DFT results

## Bi1 C1 I2 Y1 (space group P3m1, no. 156)
r2SCAN+D4 results
average volume per atom: 27.9 Å³/atom

## Bi1 Mg7 (space group Fm3̄m, no. 225)
r2SCAN+rVV10 results
average volume per atom: 23.3 Å³/atom

## BaAg2(CN)4 (space group I4/mmm)
r²SCAN results
average volume per atom: 20.2 Å³/atom

## Np2 Si4 Zr3 (space group P2₁, no. 4)
r²SCAN results
average volume per atom: 20.4 Å³/atom

## C1 Ca1 N2 (space group R3̄m, no. 166), biaxially strained by -0.8% in the (0001) plane
r²SCAN results
average volume per atom: 14.4 Å³/atom
experiment: unstrained C1 Ca1 N2 (R-3m): volume 14.54 Å³/atom (diffraction)

## Bi1 Rh1 Th1 (space group F4̄3m, no. 216)
GGA-PBE results
average volume per atom: 26.4 Å³/atom

## theta-TaN
GGA-PBE results
average volume per atom: 10.9 Å³/atom
experiment: volume 10.78 Å³/atom (diffraction)

## rocksalt LuS (space group Fm3̄m, no. 225)
GGA-PBE results
average volume per atom: 19.5 Å³/atom
experiment: volume 19.12 Å³/atom (diffraction)

## Al2 Br1 Cs1 S3 (space group C2, no. 5)
r2SCAN+rVV10 results
average volume per atom: 31.3 Å³/atom

## spinel CdIn₂S₄
GGA-PBEsol results
average volume per atom: 22.8 Å³/atom
experiment: volume 22.48 Å³/atom (diffraction)

## Al2 Mo1 (space group P4/mmm, no. 123)
PET-OMAD-S (machine-learned potential) results
average volume per atom: 18.7 Å³/atom

## AsTe (space group Fm-3m)
r2SCAN+rVV10 results
average volume per atom: 25.4 Å³/atom

## O4 S1 Sn1 (space group C2, no. 5)
r2SCAN+rVV10 results
average volume per atom: 14.4 Å³/atom
experiment: O4 S1 Sn1 (Pnma): volume 13.87 Å³/atom (diffraction)

## CrO3 (space group P4/nmm)
r2SCAN+rVV10 results
average volume per atom: 13.0 Å³/atom
experiment: CrO3 (Ama2): volume 14.71 Å³/atom (diffraction)

## Ga1 Sb1, biaxially strained by -1.2% in the (001) plane
GGA-PBEsol results
average volume per atom: 28.1 Å³/atom

## Au1 Co1 Nb1 Y1 (space group Amm2, no. 38)
r²SCAN results
average volume per atom: 18.8 Å³/atom

## F2 Pb1 (space group Fm3̄m, no. 225)
GGA-PBE results
average volume per atom: 17.9 Å³/atom
experiment: volume 17.38 Å³/atom (diffraction)

## U2 W1 (space group P6/mmm, no. 191)
GGA-PBE results
average volume per atom: 18.7 Å³/atom

## Nb2MoGe2 (space group P4/mbm)
r²SCAN results
average volume per atom: 16.2 Å³/atom

## ordered Ta₀.₅Nb₀.₅C (space group P6̄m2, no. 187)
r²SCAN results
average volume per atom: 11.6 Å³/atom

## Cs3 P7 (space group P4₁, no. 76)
r²SCAN results
average volume per atom: 35.4 Å³/atom

## Na1 Nb3 Se6 (space group P6̄2m, no. 189)
r²SCAN results
average volume per atom: 24.7 Å³/atom

## cubic perovskite SrMnO₃
r2SCAN+rVV10 results
average volume per atom: 10.8 Å³/atom
experiment: SrMnO3 (P63/mmc): volume 11.64 Å³/atom (diffraction)

## rock-salt ZrC (space group Fm-3m)
GGA-PBEsol results
average volume per atom: 12.7 Å³/atom
experiment: volume 12.98 Å³/atom (298 K, diffraction)